{"formula": "orthorhombic Pb4SSe3", "sg": "Pmmm", "xc": "r²SCAN", "remark": "without LO-TO splitting", "highest-frequency Γ mode without LO–TO splitting [1/cm]": 180}
{"formula": "tetragonal AlAsO4", "sg": "I-4", "xc": "r²SCAN", "remark": "without LO-TO splitting", "highest-frequency Γ mode without LO–TO splitting [1/cm]": 980}
{"formula": "monoclinic SnH4", "sg": "C2/c", "case": "external pressure of 1 GPa", "xc": "optPBE-vdW", "remark": "without LO-TO splitting", "highest-frequency Γ mode without LO–TO splitting [1/cm]": 1892}
{"formula": "monoclinic MoGdO4F", "sg": "P21/c", "xc": "r²SCAN", "remark": "without LO-TO splitting", "highest-frequency Γ mode without LO–TO splitting [1/cm]": 987}
{"formula": "monoclinic SnThRb2S4", "sg": "P2/m", "xc": "PET-MAD-S 1.6 (machine-learned potential)", "remark": "without LO-TO splitting", "highest-frequency Γ mode without LO–TO splitting [1/cm]": 297}
{"formula": "orthorhombic MoWTi2S2Se6", "sg": "Pmm2", "case": "under biaxial strain of -2% in the (010) plane", "xc": "r2SCAN+D3(BJ)", "remark": "without LO-TO splitting", "highest-frequency Γ mode without LO–TO splitting [1/cm]": 399}
{"formula": "tetragonal Mg2SeTe", "sg": "P4/mmm", "xc": "PET-OMat-S (machine-learned potential)", "remark": "without LO-TO splitting", "highest-frequency Γ mode without LO–TO splitting [1/cm]": 235}
{"formula": "tetragonal AuV8", "sg": "I4/mmm", "case": "biaxially strained by +2% in the (001) plane, cell otherwise fixed", "xc": "PET-OMat-S (machine-learned potential)", "remark": "without LO-TO splitting", "highest-frequency Γ mode without LO–TO splitting [1/cm]": 294}
{"formula": "tetragonal ZnPb3S4", "sg": "P4/mmm", "xc": "HSE", "remark": "without LO-TO splitting", "highest-frequency Γ mode without LO–TO splitting [1/cm]": 324}
{"formula": "tetragonal InFeZr2", "sg": "P4/mmm", "xc": "GGA-PBEsol", "remark": "without LO-TO splitting", "highest-frequency Γ mode without LO–TO splitting [1/cm]": 202}
{"formula": "rhombohedral PbBaF6", "sg": "R-3m", "case": "cell parameters taken from BaMoF6", "xc": "r²SCAN", "remark": "without LO-TO splitting", "highest-frequency Γ mode without LO–TO splitting [1/cm]": 560}
{"formula": "CuInMo2O8", "sg": "C2/c", "xc": "r²SCAN", "remark": "without LO-TO splitting", "highest-frequency Γ mode without LO–TO splitting [1/cm]": 837}
{"formula": "trigonal VMgCaI6", "sg": "P312", "case": "under biaxial strain of -1% in the (0001) plane", "xc": "MACE-MPA-0+D3(BJ) (machine-learned potential)", "remark": "without LO-TO splitting", "highest-frequency Γ mode without LO–TO splitting [1/cm]": 241}
{"formula": "hexagonal SnInTi6", "sg": "P-6m2", "xc": "HSE", "remark": "without LO-TO splitting", "highest-frequency Γ mode without LO–TO splitting [1/cm]": 285}
{"formula": "trigonal Ni2LaZnAs2", "sg": "P-3m1", "xc": "GGA-PBEsol", "remark": "without LO-TO splitting", "highest-frequency Γ mode without LO–TO splitting [1/cm]": 215}
{"formula": "rhombohedral H4SnNCl3", "sg": "R3", "case": "external pressure of 1.5 GPa", "xc": "r2SCAN+D3(BJ)", "remark": "without LO-TO splitting", "highest-frequency Γ mode without LO–TO splitting [1/cm]": 3424}
{"formula": "Cd2Zn2STe3", "sg": "Pm", "xc": "PET-OMat-S (machine-learned potential)", "remark": "without LO-TO splitting", "highest-frequency Γ mode without LO–TO splitting [1/cm]": 232}
{"formula": "SnGeAs2", "sg": "I-42d", "xc": "GGA-PBEsol", "remark": "without LO-TO splitting", "highest-frequency Γ mode without LO–TO splitting [1/cm]": 248}
{"formula": "monoclinic SnZnCu2Te3Se", "sg": "Cm", "xc": "r2SCAN+rVV10", "remark": "without LO-TO splitting", "highest-frequency Γ mode without LO–TO splitting [1/cm]": 208}
{"formula": "alpha-EuB2O4", "xc": "r²SCAN", "remark": "without LO-TO splitting", "highest-frequency Γ mode without LO–TO splitting [1/cm]": 1575}
{"formula": "orthorhombic ZrCa2Se4", "sg": "Pbam", "xc": "r2SCAN+rVV10", "remark": "without LO-TO splitting", "highest-frequency Γ mode without LO–TO splitting [1/cm]": 257}
{"formula": "orthorhombic Nb2BN", "sg": "Cmcm", "xc": "r²SCAN", "remark": "without LO-TO splitting", "highest-frequency Γ mode without LO–TO splitting [1/cm]": 710}
{"formula": "rhombohedral MgNi2La", "sg": "R-3m", "xc": "HSE", "remark": "without LO-TO splitting", "highest-frequency Γ mode without LO–TO splitting [1/cm]": 308}
{"formula": "cubic MgCoRuTa", "sg": "F-43m", "xc": "PET-OMat-S (machine-learned potential)", "remark": "without LO-TO splitting", "highest-frequency Γ mode without LO–TO splitting [1/cm]": 330}
{"formula": "cubic V2SnO7", "sg": "Pa-3", "xc": "r²SCAN", "remark": "without LO-TO splitting", "highest-frequency Γ mode without LO–TO splitting [1/cm]": 1055}
{"formula": "orthorhombic LaGaO3", "sg": "Pnma", "xc": "HSE", "remark": "without LO-TO splitting", "highest-frequency Γ mode without LO–TO splitting [1/cm]": 710}
{"formula": "cubic LaMg2Eu", "sg": "Fm-3m", "xc": "PET-OMat-S (machine-learned potential)", "remark": "without LO-TO splitting", "highest-frequency Γ mode without LO–TO splitting [1/cm]": 185}
{"formula": "Ca2OsO6", "sg": "P42/mnm", "xc": "r²SCAN", "remark": "without LO-TO splitting", "highest-frequency Γ mode without LO–TO splitting [1/cm]": 847}
{"formula": "zircon-type CrCaO4", "xc": "r²SCAN", "remark": "without LO-TO splitting", "highest-frequency Γ mode without LO–TO splitting [1/cm]": 961}
{"formula": "tetragonal SnLi2MgTe4", "sg": "I-4", "case": "external pressure of 1 GPa", "xc": "WC", "remark": "without LO-TO splitting", "highest-frequency Γ mode without LO–TO splitting [1/cm]": 360}
{"formula": "monoclinic CaC2-III", "xc": "HSE", "remark": "without LO-TO splitting", "highest-frequency Γ mode without LO–TO splitting [1/cm]": 1966, "expt.": "CaC2 (I4/mmm): highest zone-centre phonon 1858 cm⁻¹ (Raman)"}
{"formula": "BaCaZn2Ge2", "sg": "P-3m1", "xc": "GGA-PBEsol", "remark": "without LO-TO splitting", "highest-frequency Γ mode without LO–TO splitting [1/cm]": 217}